Calculated properties

Task: estimate the r²SCAN+SOC result for the francium lutetium telluride FrLuTe₂ in P6₃/mmc, #194.
Answer: ΔHf -1.53 eV per atom

Q: What does r²SCAN+SOC give for the calcium tin oxide Ca₂SnO₄ in Cmce, #64?
A: The r2SCAN gap with SOC is 3.85 eV.
Experimentally, Ca2SnO4 (Pbam) has a band gap of 5.05 eV.

Q: What does LDA (VWN) give for Ru₃GeSi₂ in P4/mmm, #123?
A: The density of states within about 0.2 eV of the Fermi energy is 0.154 states/eV per atom.

Task: estimate the r2SCAN result for L21 Ni₂TaGa.
Answer: volume 13.0 Å³ per atom
Experiment gives it a volume of 13.05 Å³/atom (diffraction).

Task: estimate the r²SCAN+U+rVV10 shifted to the HSE06 gap result for RbCoRhCl6 in C2.
Answer: direct-transition absorption onset at α = 1 × 10⁴ cm⁻¹ 3.57 eV, calculated offset of the absorption onset above the band gap 0.09 eV, direct-transition absorption onset at α = 10 × 10⁴ cm⁻¹ 3.64 eV, direct absorption coefficient at 589 nm 0.00 per μm and photovoltaic efficiency limit of a 0.5 μm film from direct optical transitions 1.0 %

Task: estimate the r2SCAN result for intermetallic VFeCoRu in Pmmm, #47.
Answer: closest Fe–Co contact distance 2.50 Å and closest V–Ru contact distance 2.50 Å

Q: What does r²SCAN+rVV10 give for the neutral V_O defect in silver rhenium oxide AgReO₄ in I4₁/a, #88?
A: The net moment change per monovacancy (ΔM_vac) is 0.00 Bohr magnetons.

Task: estimate the r2SCAN result for a (100)-oriented surface of intermetallic CoRu₃Sn in Cm, #8.
Answer: H adsorption energy (r2SCAN) -0.31 eV, N adsorption energy (r2SCAN) -0.74 eV and r2SCAN adsorption energy of H relative to that of N 0.423 eV